Calculated properties

- Ca3SiO in Pm-3m: r2SCAN+rVV10 average volume per atom 20.5 Å³ per atom [measured: Ca3SiO (Pnma): volume 20.98 Å³/atom (diffraction)]
- SrTa4O6 in No. 123: r²SCAN mass density 10.78 g/cm³, energy above the convex hull of competing phases 47 meV/atom, cohesive energy per atom 7.26 eV atom⁻¹, electronic density of states at the Fermi level N(E_F) 0.17 per eV per atom
- AuAsOS in P21: r2SCAN shifted to the HSE06 gap refractive index in the long-wavelength limit 2.36, optical dielectric constant 5.55, index of refraction at 589 nm 2.52, long-wavelength refractive-index anisotropy 0.181, birefringence at 589 nm 0.225, Abbe's number 9.9
- Nb3N in No. 187, on the lattice of Re3N: GGA-PBEsol computed E_gap 0.00 eV
- LuZn2SbSO5 in P1: GGA-PBEsol average electron effective mass 0.24 m₀
- CuAl5Se8 in C2: r²SCAN dimensionless Fröhlich hole–LO-phonon coupling strength 1.3, electron polaron coupling constant α 0.49
- La2MnN3 in Immm: r²SCAN (remark: may be too low, without LO-TO splitting) ω_max 699 cm-1
- Ba2Pd4ZnGe3 in No. 115: r²SCAN shortest Pd–Ge bond length 2.56 Å, shortest Pd–Zn bond length 2.60 Å, shortest Ba–Zn bond length 3.40 Å